r²SCAN+rVV10 gives Hg₃Ba₅O (#129) a formation enthalpy of -1.0 eV/atom.
r²SCAN+rVV10 gives HfLaCa₂As₄ (#10) (remark: metallic, and in good metals electrons carry most of the heat) a B/G of 1.99, a speed of sound (longitudinal) of 4.42 km/s, a transverse wave speed cT of 2.43 km/s, a Debye-averaged speed of sound of 2.71 km/s, a Debye temperature θD of 275 K and a lower limit of lattice thermal conductivity of 0.60 W/m·K.
r2SCAN meta-GGA gives the (100) surface of LiMg2Ag2 (Cmcm) a surface formation energy of 0.9 J m⁻².
r2SCAN meta-GGA gives In₁₁Ca₃ (#71) a formation enthalpy of -0.3 eV/atom.
r²SCAN+rVV10 gives CuK₂Cs₃P₂ (#166) a per-atom electron population of the occupied Cs(5p) states of 5.9, a VBM-referenced center of mass of the occupied Cs 5p partial DOS of -10.09 eV, a per-atom electron population of the occupied K(3p) states of 6.0, a VBM-referenced center of mass of the occupied K 3p partial DOS of -15.11 eV, a per-atom electron population of the occupied Cu(3d) states of 9.8 and a VBM-referenced center of mass of the occupied Cu 3d partial DOS of -2.02 eV.
HSE06 hybrid DFT predicts that the ZnMg₂O₃ (100) surface (#36) (d_slab = 9.8 Å) has a CBM depth below vacuum of 2.4 eV.
r²SCAN+U predicts that MnLiF₅ (#59) has an average volume per atom of 12 A^3/atom.
r2SCAN meta-GGA predicts that InAuSc₄C₂ (#187) has a Drude plasma frequency of 3.36 eV, an RMS Fermi velocity of 4.83 ×10⁵ m/s, a resistivity–mean free path product (ρλ) of 23.3 ×10⁻¹⁶ Ω m², a lowest Drude plasma frequency of 0.92 eV, a max. plasma freq. of 4.06 eV and a resistivity–mean free path product along the best axis of 16.1 ×10⁻¹⁶ Ω m².
r2SCAN meta-GGA gives IrRb₃F₆ (#12) an average volume per atom of 19 A^3/atom.
r²SCAN+U predicts that FeBi₂F₁₁ (#72) has a magnetic moment per atom of 0.0 μB per atom.
r2SCAN meta-GGA predicts that Be₄Si (#87) has an rms Fermi velocity of 11.58 10⁵ m/s, a ħω_p,a of 10.18 eV, a plasma frequency for light polarized along b of 10.18 eV and a plasma frequency for light polarized along c of 10.78 eV.
DFT (PBEsol) predicts that tin ditelluride (#205) (-1.5% (111) biaxial strain) has an average volume per atom of 35 A^3/atom.
r2SCAN meta-GGA gives IrNaKF₆ (#149) an avg. Bader charge (K) of 0.92 e, an avg. Bader charge (Na) of 0.91 e, an avg. Bader charge (Ir) of 2.16 e and an avg. Bader charge (F) of -0.67 e.
r2SCAN meta-GGA gives Ti2NbGa3 (Cmmm) a per-atom electron population of the occupied Ga(4p) states of 2.3 and a normalized first moment of the occupied Ga 4p projected density of states about EF of -3.43 eV.
r2SCAN meta-GGA gives lanthanum fluoride (#176) an average volume per atom of 16 A^3/atom. As measured, LaF3 (P-3c1) has a volume of 13.69 Å³/atom (diffraction).
DFT (PBEsol) predicts that Mg₇Si₄O₁₆H₂ (#5) has a shear modulus (isotropic average) of 88.4 GPa, a polycrystalline Young's modulus E of 219 GPa and an isotropic Poisson ratio ν of 0.238.
DFT (PBEsol) gives NbNiGe (Pnma) an average volume per atom of 14 A^3/atom.
r²SCAN+rVV10 gives La4AuAsSe2 (P2/m) an average interband ε₂ between 800 and 2500 nm of 21.
DFT (PBE) gives iron pyroborate (#2) a Fe spin moment of 3.36 Bohr magnetons.
SCAN predicts that rock-salt lead selenide (#225) has a shear modulus (isotropic average) of 29.8 GPa, a polycrystalline Young's modulus E of 75.2 GPa, an isotropic Poisson ratio ν of 0.263, an elastic constant C11 of 131 GPa, an elastic constant C12 of 13.5 GPa and an elastic constant C13 of 13.5 GPa. When it is measured, the shear modulus is 25.3 GPa (rock salt, ultrasonic sound velocity), the Young's modulus is 64.3 GPa (polycrystal, resonant ultrasound spectroscopy), the Poisson's ratio is 0.29 (rock salt, ultrasonic sound velocity), the C11 is 124 GPa (cubic) and the C12 is 19.3 GPa (rock salt, 298 K).
HSE06+BSE gives ZrAl₂CaO₆ (#146) an electron–hole binding energy of the lowest direct excitonic state of 0.897 eV, a lowest optically allowed excitonic transition energy of 5.378 eV and a 589 nm refractive index with excitonic contributions included of 2.065.
HSE06 hybrid DFT gives GaSc₃O₆ (#148) an electronic contribution to the dielectric constant of 3.88, a refr. index of 1.97, a birefringence of 0.015, a normal-incidence reflectivity from ε∞ of 0.107 and an electronic dipole polarizability of 13.3 Å³ per formula unit.
HSE06 hybrid DFT gives zirconium nitride fluoride (#14) a calculated band gap of 3.3 eV.
r²SCAN+D3(BJ) predicts that a Re-for-Mg substitution in wurtzite magnesium telluride (site fraction 1/24) has a M_tot per cell of 5 Bohr magnetons and a highest spin moment of any atom of 3.479 Bohr magnetons.
HSE06 with independent particles, at long wavelengths gives calcite-type iron borate a HSE06 independent-particle birefringence in the long-wavelength limit of 0.062 and a static refractive index (HSE06, independent-particle approximation) of 1.99. As measured, it has a refractive index of 2.1 (calcite type, single crystal, at 525 nm).
HSE06+SOC gives CB electrons in SnCs₂As₂ (#72) a (PF/τ)_max (300 K) of 26 ×10¹⁰ W/(m K² s), a (PF/τ)_max (600 K) of 51 ×10¹⁰ W/(m K² s) and a (PF/τ)_max (900 K) of 65 ×10¹⁰ W/(m K² s).
r2SCAN meta-GGA predicts that RbSmC₂O₆ (#15) has a 11 component of the elastic stiffness tensor in Voigt notation of 103 GPa, a 12 component of the elastic stiffness tensor in Voigt notation of 94.1 GPa, a 13 component of the elastic stiffness tensor in Voigt notation of 28.0 GPa, a 22 component of the elastic stiffness tensor in Voigt notation of 121 GPa, a 23 component of the elastic stiffness tensor in Voigt notation of 17.6 GPa and a 33 component of the elastic stiffness tensor in Voigt notation of 77.9 GPa.
r2SCAN meta-GGA gives Pt₃TiLa₂Si₄ (#115) an average volume per atom of 19 A^3/atom.
HSE06 hybrid DFT predicts that Sr3CoRuO6 (C2/c) has an electronic contribution to the dielectric constant of 4.32, a refr. index of 2.08, a birefringence of 0.189, a normal-incidence reflectivity from ε∞ of 0.123 and an electronic dipole polarizability of 18.7 Å³ per formula unit.
r²SCAN+rVV10 with HSE06 band edges predicts that Fm-3m Na2O(110) on I-42d CuGaS2(101), fit 2 has a valence band lineup (Na₂O measured from CuGaS₂) of -0.0831 eV and a conduction band lineup (Na₂O measured from CuGaS₂) of 1.33 eV.
r²SCAN+rVV10 shifted to the HSE06 gap gives C₁₈H₂₀MnN₄O₈ (#2) a calculated absorption threshold measured from the band-gap energy of 0.04 eV, an optical absorption edge at 10 μm⁻¹ (direct transitions only) of 2.13 eV, a coefficient of direct absorption for 589 nm light of 0.00 per μm and an ideal solar cell efficiency η (thickness L = 0.5 μm, direct absorption) of 15.6 %.
r2SCAN meta-GGA predicts that magnesium scandium sulfide (#36) has a modulus of rigidity of 39 GPa and a Young's modulus of elasticity of 100 GPa.